DFT results

Q: What does HSEsol give for lithium aluminum disulfide [P$\bar{4}$m2]?
A: The cell volume per atom is 19.1 Å³ per atom.

Task: estimate the r2SCAN+rVV10 result for cubic tin(IV) oxide [Pa$\bar{3}$].
Answer: cell volume per atom 11.0 Å³ per atom
In the lab, SnO2 (P42/mnm) shows a volume of 11.92 Å³/atom (diffraction).

Q: What does r2SCAN+D4 give for montroydite (HgO) [Pnma]?
A: The cell volume per atom is 16.4 Å³ per atom.
Measurements on HgO (Pnma) find a volume of 16.07 Å³/atom (diffraction).

Q: What does r2SCAN+U give for ordered Ba0.5Ca0.5MnO3 [P31c]?
A: The cell volume per atom is 12.1 Å³ per atom.

Task: estimate the rSCAN result for fcc aluminium.
Answer: cell volume per atom 16.0 Å³ per atom
In experiments on Al (Fm-3m), the volume is 16.41 Å³/atom (diffraction).

Q: What does DFT (PBEsol) give for Li$_{2}$MoO$_{4}$·H$_{2}$O [P2$_{1}$]?
A: The cell volume per atom is 12.2 Å³ per atom.

Q: What does SevenNet-l3i5 (machine-learned potential) give for antifluorite dirubidium telluride?
A: The cell volume per atom is 53.1 Å³ per atom.

Q: What does r2SCAN meta-GGA give for InOs$_{2}$Lu [Fm$\bar{3}$m]?
A: The cell volume per atom is 17.5 Å³ per atom.

Task: estimate the r2SCAN meta-GGA result for InNaK$_{2}$Br$_{4}$ [P4/mmm].
Answer: cell volume per atom 34.2 Å³ per atom

Task: estimate the HSE06 hybrid DFT result for MnCuBr$_{4}$ [I$\bar{4}$].
Answer: cell volume per atom 34.2 Å³ per atom

Q: What does r2SCAN meta-GGA give for CsCON [R$\bar{3}$c]?
A: The cell volume per atom is 19.0 Å³ per atom.

Task: estimate the GFN1-xTB (tight binding) result for Al$_{2}$PAs [P3m1] ((11$\bar{2}$0)-plane biaxial strain: -2.4%).
Answer: cell volume per atom 20.9 Å³ per atom

Task: estimate the r2SCANh result for BaBiO2I [Cmcm].
Answer: cell volume per atom 25.4 Å³ per atom
Experiment gives BaBiO2I (Cmcm) a volume of 24.69 Å³/atom (diffraction).

Q: What does r2SCAN meta-GGA give for KSiBO$_{4}$ [P$\bar{6}$]?
A: The cell volume per atom is 11.7 Å³ per atom.

Task: estimate the DFT (PBE) result for W$_{4}$CeB$_{4}$ [P4$_{2}$/n].
Answer: cell volume per atom 13.8 Å³ per atom

Task: estimate the r2SCAN meta-GGA result for rock-salt potassium bromide.
Answer: cell volume per atom 36.0 Å³ per atom
As measured, it has a volume of 35.94 Å³/atom (diffraction).

Q: What does r2SCAN meta-GGA give for NaCl-type scandium monosulphide ((111)-plane biaxial strain: +3%)?
A: The cell volume per atom is 18.2 Å³ per atom.
As measured, unstrained ScS (Fm-3m) has a volume of 17.23 Å³/atom (diffraction).

Q: What does HSE06 hybrid DFT give for BaNiF4 [Cmc21]?
A: The cell volume per atom is 14.9 Å³ per atom.
In experiments on BaNiF4 (Cmc21), the volume is 14.59 Å³/atom (296 K, diffraction).

Task: estimate the PET-OMat-S (machine-learned potential) result for Al$_{4}$NiCo$_{3}$ [Im$\bar{3}$m].
Answer: cell volume per atom 11.7 Å³ per atom

Q: What does PET-OMAD-S (machine-learned potential) give for antifluorite Mg2Ge [Fm-3m]?
A: The cell volume per atom is 21.4 Å³ per atom.

Q: What does r2SCAN+rVV10 give for Ba$_{4}$SbAsO [I4mm]?
A: The cell volume per atom is 34.5 Å³ per atom.

Q: What does PET-OMat-S (machine-learned potential) give for MoTi [Pm$\bar{3}$m]?
A: The cell volume per atom is 15.8 Å³ per atom.

Q: What does r2SCAN meta-GGA give for SbAsO$_{4}$ [I4$_{1}$/amd]?
A: The cell volume per atom is 13.6 Å³ per atom.
As measured, SbAsO4 (P21/m) has a volume of 14.65 Å³/atom (diffraction).

Q: What does r2SCAN+rVV10 give for NaWO3(OH)·H2O [P21]?
A: The cell volume per atom is 9.8 Å³ per atom.